Simulation summary

Compound; Symmetry; System; Theory; Result; expt.
ZrMnFeIr₅; I4mm; -; r2SCAN; enthalpy of formation -0.50 eV atom⁻¹; -
Ca6SiN2Se; R32; -; HSE06; theoretical band gap 1.05 eV; -
Al₂Cu; -; (110)-oriented film, ~8 Å thick, outermost Al replaced by Ru; PBE; vacuum work function 4.82 eV; -
ordered In₀.₅Al₀.₅P; R3m; -2% (0001) biaxial strain; PET-OMat-S (machine-learned potential); "ΔE vs. the undeformed cell 8.925 meV atom⁻¹; mean biaxial stress (tension positive) -3.133 GPa"; -
wurtzite cadmium(II) sulfide; -; at 6 GPa; PBEsol; minimum optical phonon frequency ω_min at the Γ point (imaginary modes negative) 21.41 1/cm; -
ordered Sc₀.₅Al₀.₅N; P4/nmm; -; PBEsol; minimum optical phonon frequency ω_min at the Γ point (imaginary modes negative) 164.8 1/cm; -
Mn₇O₈(AsO₄); F-43m; double counting: following, kelvin: 600; PBEsol+DMFT at 600 K; "magnetic-ion share of the DMFT DOS at the gap edge where that share is smaller (0 if gapless or if a wide band sets the gap) 0.0 %; DMFT average long-lived local moment per Mn atom 4.2 μ_B"; -
(CNCl)₂(C₂Cl₄); C2/m; -; r2SCAN+D4; magnetic moment 0.00 μ_B/atom; -
HfZr₂N₃; R-3m; -; PBEsol with the coupling to phonons; electronic specific heat coefficient γ 7.80 mJ/(mol K²); -
Li13Co6RuO20; P1; -; r2SCAN+U; "highest magnetic moment on any atom 1.48 μ_B; magnetization 0.00 T"; -
Ba2ScSbO6; Fm-3m; -; r2SCAN; theoretical Eg^dir 4.24 eV; band gap 4.2 eV (powder, diffuse reflectance)
La₃BN₄; Pna2₁; -; r2SCAN; "ρ_calc 6.38 g/cc; energy above the lowest-energy combination of other phases 38 meV atom⁻¹; cohesive energy 6.16 eV atom⁻¹"; -